| compound | symmetry | functional | cell volume per atom [Å³/atom] | measured |
|---|---|---|---|---|
| PaNiAg₄ | P2₁/m, monoclinic | r²SCAN | 17.5 | - |
| NiRu₂Ir₆ | C2/m, monoclinic | r²SCAN | 13.7 | - |
| hcp Ho | - | revTPSS | 30.1 | volume = 31.12 Å³/atom (diffraction) |
| LiCuCdGeS4 | Pc | r²SCAN | 20.7 | - |